First-principles data

Task: estimate the DFT-r2SCAN result for Sn3In3Au3Pd in P3m1.
Answer: ħω_p 6.04 eV, root-mean-square Fermi velocity 9.78 ×10⁵ m/s, ρ·λ 13.7 ×10⁻¹⁶ Ω m², plasma frequency along the direction where it is lowest 3.91 eV, largest principal plasma frequency 6.87 eV and resistivity–mean free path product along the best axis 10.6 ×10⁻¹⁶ Ω m²

Task: estimate the DFT-r2SCAN result for CuY2P2O in C2/m (remark: without LO-TO splitting).
Answer: highest phonon wavenumber at q = 0 (without LO–TO splitting) 478 1/cm

Task: estimate the DFT-r2SCAN result for ordered Ga0.875Al0.125P in F-43m.
Answer: ⟨q_Bader⟩(Ga) 0.91 e, ⟨q_Bader⟩(Al) 2.19 e and ⟨q_Bader⟩(P) -1.07 e

Task: estimate the DFT-PBEsol result for Cs2GeCl5I in I4mm (-0.75% biaxial strain in the (110) plane) (remark: without LO-TO splitting).
Answer: highest phonon wavenumber at q = 0 (without LO–TO splitting) 298 1/cm

Task: estimate the DFT-r2SCAN result for A15 V3Sb.
Answer: elastic constant C11 349 GPa, elastic constant C12 107 GPa and elastic constant C44 68.6 GPa

Task: estimate the DFT-r2SCAN result for Ca2SrGeN in P4/mmm.
Answer: EFG V_zz (Sr) -15.1 ×10²¹ V/m², Sr quadrupolar asymmetry parameter η_Q 0.00, absolute value of the nuclear quadrupole coupling constant of strontium 111 MHz, frequency of the uppermost Sr NQR line 18.6 MHz, EFG V_zz (Ca) -10.1 ×10²¹ V/m² and Ca quadrupolar asymmetry parameter η_Q 0.04

Task: estimate the DFT-r2SCAN result for K2MgC2O6 in R-3m.
Answer: upper limit of the phonon spectrum 1570 1/cm, highest Γ-point LO phonon wavenumber 1570 1/cm, average phonon frequency 508 1/cm, first-moment Debye temperature 975 K, widest phononic band gap 280 1/cm and vibrational zero-point energy 94.5 meV per atom

Task: estimate the r2SCAN + spin-orbit coupling result for valence-band holes in BiMgSrF in P4/nmm (remark: The undoped crystal's own electrons and holes change the coefficient by 10 μV/K or more up to 10¹⁸ per cm³ at 900 K, and the second set's often at heavier doping and lower temperature too. Those values hang on the gap, and on giving electrons and holes the same relaxation time. r2SCAN usually makes a gap too narrow. HSE06 gives these bands a gap of 0.78 eV).
Answer: thermoelectric power at 300 K and a carrier density of 1e+18 cm⁻³ 453 uV/K, thermoelectric power at 300 K and a carrier density of 1e+19 cm⁻³ 256 uV/K, thermoelectric power at 300 K and a carrier density of 1e+20 cm⁻³ 76 uV/K and thermoelectric power at 300 K and a carrier density of 1e+21 cm⁻³ 52 uV/K

Task: estimate the DFT-r2SCAN result for Rh5Hf3 in Cmmm.
Answer: calculated band gap 0.00 eV

Task: estimate the MACE-MPA-0 (machine-learned potential) result for MoCrW2 in P4/mmm.
Answer: bulk modulus 352 GPa

Q: What does r2SCAN+rVV10 with HSE06 band edges give for a HfNI/MoSe2 van der Waals heterostructure?
A: The conduction band offset E_c(HfNI) − E_c(MoSe2) is -0.049 eV.

Q: What does DFT-r2SCAN give for Sc2PtMgO6 in R-3?
A: The upper limit of the phonon spectrum is 739 1/cm, the highest Γ-point LO phonon wavenumber is 739 1/cm, the average phonon frequency is 386 1/cm, the first-moment Debye temperature is 740 K, the widest phononic band gap is 30 1/cm and the vibrational zero-point energy is 71.7 meV per atom.

Q: What does DFT-HSE06 give for Ga4In2NP4As in P1 (+1% biaxial strain in the (100) plane)?
A: The calculated band gap is 0.95 eV.

Task: estimate the r2SCAN+rVV10 result for CrCuCsTe2Se in P2_1/m.
Answer: avg. Bader vol. (Cs) 37.3 Å3, avg. Bader vol. (Cu) 14.1 Å3, avg. Bader vol. (Cr) 11.6 Å3, avg. Bader vol. (Te) 37.4 Å3 and avg. Bader vol. (Se) 32.2 Å3

Q: What does DFT-PBEsol give for ScHfNbO6 in P-31c?
A: The softest optical mode frequency at q = 0 (negative if unstable) is 32.37 1/cm, the mean electronic dielectric constant ε_∞ is 5.388, the directionally averaged long-wavelength refractive index is 2.321 and the double refraction (n_e − n_o) is -0.264.

Q: What does r2SCAN+rVV10 give for TaSb3S8 in R-3m?
A: The density of states at the Fermi energy including spin-orbit interaction is 0.37 per eV per atom.

Task: estimate the r2SCAN+rVV10 result for NpRbS2 in P6_3/mmc.
Answer: conduction-band effective mass 0.48 m_0

Q: What does DFT-r2SCAN give for Cs2SiF6 in Fm-3m?
A: The cell volume per atom is 19.3 A^3/atom.
As measured, it has a volume of 19.52 Å³/atom (diffraction).

Task: estimate the DFT-r2SCAN result for Co7W in P-6m2.
Answer: (s11 + s12) at T = 0 K 2.13 1/TPa, compliance coefficient S13 (0 K) -0.89 1/TPa and compliance coefficient S33 (0 K) 3.85 1/TPa

Q: What does DFT-r2SCAN give for InTiHfC in P-3m1?
A: The colour parameter L* is 77, the CIELAB a* is -2, the b* value is 5 and the CIE 1976 a,b chroma is 6.

Q: What does r2SCAN+rVV10 give for C28H38Cl2Cu2N2P2PtS2 in P-1?
A: The bulk modulus is 11 GPa.

Task: estimate the r2SCAN with HSE06 band edges result for Mg on Al's site in MgAl2O4 spinel in Fd-3m (remark: further charges may be stable).
Answer: emission bandwidth at 300 K for electron capture by a center of charge 0 0.79 eV

Q: What does DFT-r2SCAN give for Sr2ScVO6 in Fm-3m?
A: The Pugh ratio (K/G) is 1.68, the longitudinal sound velocity v_L is 7.85 km/s, the shear-wave speed c_s is 4.52 km/s, the average elastic wave velocity v_m is 5.02 km/s, the Debye temperature θ_D is 649 K and the κ_min is 1.8 W/m-K.

Task: estimate the LDA (VWN) result for Cu2Au7 in P-31m.
Answer: calculated band gap 0.00 eV